DFT results

Calculations on CaPaF6 (Fm-3m) with r2SCAN (remark: the magnetic order is undecided) yield a max. atomic moment of 0.82 Bohr magnetons and a saturation magnetic polarisation Js of 0.07 T.
Calculations on NaBa2OsO6 (Fm-3m) with r2SCAN yield a max. atomic moment of 0.44 Bohr magnetons, a saturation magnetic polarisation Js of 0.08 T, an absolute value of the spin polarization at EF of 97 % and a magnetic energy difference ΔE = E_other − EFM (lowest-energy other order) of 13 meV per magnetic atom. As measured, it has a saturation moment per atom of 0.02 μB (magnetization).
Calculations on Hf2MoO6 (Pbcn) with r2SCAN+U (remark: the magnetic order is undecided) yield a max. atomic moment of 1.13 Bohr magnetons, a saturation magnetic polarisation Js of 0.21 T and a magnetic energy difference ΔE = E_other − EFM (lowest-energy other order) of 0.0 meV per magnetic atom.
With r2SCAN+U, we obtain for Mn16Si15O44(PO4) (P1) (remark: the magnetic order is undecided) a max. atomic moment of 4.24 Bohr magnetons, a saturation magnetic polarisation Js of 0.00 T, an absolute value of the spin polarization at EF of 2 % and a magnetic energy difference ΔE = E_other − EFM (lowest-energy other order) of -13 meV per magnetic atom.